Calculated properties

1. PdCuSn2 [P-3m1, no. 164]: r2SCAN meta-GGA states at the Fermi level per eV per atom of its element (Pd 4d) 0.17, states at the Fermi level per eV per atom of its element (Cu 3d) 0.088, states at the Fermi level per eV per atom of its element (Sn 5s) 0.061, states at the Fermi level per eV per atom of its element (Sn 5p) 0.38
2. amorphous As43S57: r²SCAN+rVV10 (remark: a learned potential made the glass; its conductivities tend to be high) Cahill-Pohl minimum thermal conductivity at 300 K 0.31 W/(m K), Cahill-Pohl minimum thermal conductivity at high temperature 0.32 W/(m K), longitudinal speed of sound 2.47 km/s, transverse speed of sound 1.34 km/s
3. ScPt4 [Imma]: r2SCAN meta-GGA reflectance (450 nm) 57 %, reflectance (550 nm) 59 %, reflectance (633 nm) 63 %, reflectance (650 nm) 64 %
4. MgCd2Se2S [Cmc21], Cd vacancy, in the growth that favours it most: r²SCAN+rVV10 with HSE06 band edges formation energy with Fermi level at valence band top (charge +4) 2.06 eV, formation energy with Fermi level at valence band top (charge +3) 1.34 eV, formation energy with Fermi level at valence band top (charge +2) 1.09 eV, formation energy with Fermi level at valence band top (charge +1) 2.11 eV, formation energy with Fermi level at valence band top (charge 0) 2.58 eV, formation energy with Fermi level at valence band top (charge -1) 3.13 eV
5. SnGe(PO4)2 [C2/m, no. 12], mobile holes (h⁺): HSE06+SOC Seebeck coefficient at 300 K (doping 1e+18 per cm³) 695 μV/K, Seebeck coefficient at 300 K (doping 1e+19 per cm³) 497 μV/K, Seebeck coefficient at 300 K (doping 1e+20 per cm³) 301 μV/K, Seebeck coefficient at 300 K (doping 1e+21 per cm³) 121 μV/K
6. YPo [Fm-3m, no. 225], neutral yttrium-site vacancy (VY), 32-atom cell: r2SCAN meta-GGA mean outward shift of the defect site's first shell of neighbours -0.098 Å, largest shift of a host atom 0.098 Å
7. GaAlO3 [Pna2_1, no. 33], gallium-on-aluminum antisite (GaAl), site 4a at 0.19 0.16 0.41, in the growth that favours it most: r²SCAN with HSE06 band edges formation energy with Fermi level at valence band top (charge 0) 0.05 eV
8. zincblende gallium(III) antimonide [F-43m, no. 216], gallium-site vacancy (VGa): HSE06 hybrid DFT transition level above valence band (-1/-2) 0.27 eV, transition level below conduction band (-1/-2) 0.49 eV, transition level above valence band (-2/-3) 0.40 eV, transition level below conduction band (-2/-3) 0.35 eV
9. Cu4Zr7S16 [R3m, no. 160], phosphorus replacing sulfur (PS), site 9b at 0.17 0.83 0.26: r²SCAN with HSE06 band edges transition level above valence band (+1/0) 0.69 eV, transition level below conduction band (+1/0) 0.40 eV, transition level above valence band (0/-1) 0.77 eV, transition level below conduction band (0/-1) 0.32 eV
10. BaSrRu2Si2 [P4mm]: HSE06 hybrid DFT computed band gap 0.00 eV
11. pyrite-type SiN2, at 600 K: r2SCAN meta-GGA cubic forces at classical thermal displacements percent of harmonic 11, four phonon percent of heat carrying phonons scattering 8, tunnelling percent of conductivity 1
12. MgPdAl [Pbcm]: r2SCAN meta-GGA absorption of a small sphere in water (400 to 700 nm) 19 μm²/μm³, absorption of a small sphere in water (700 to 1350 nm) 4.1 μm²/μm³
13. wurtz-stannite Cu2CdSiS4, -0.75% biaxial strain in the (010) plane: SevenNet-l3i5 (machine-learned potential) volume 19.4 Å³/atom; vs measured: unstrained Cu2CdSiS4 (Pmn21): volume 19.24 Å³/atom (diffraction)
14. MgNb2O6 [C2/m]: r2SCAN meta-GGA gap slope with pressure -1.1 meV/GPa, computed gap slope with log volume 0.13 eV, computed least direct gap slope with log volume -0.14 eV, hydrostatic bulk modulus 113 GPa
15. MnFe [Pmmn, no. 59]: r2SCAN meta-GGA resistivity times mean free path along worst axis 66.0 ×10⁻¹⁶ Ω m²
16. FePt3 [Pmmm, no. 47]: r²SCAN+SOC spin magnetisation 0.85 T; vs measured: FePt3 (disordered, Fm-3m): saturation moment per atom 1 μB (disordered by plastic deformation, 24.9 at.% Fe)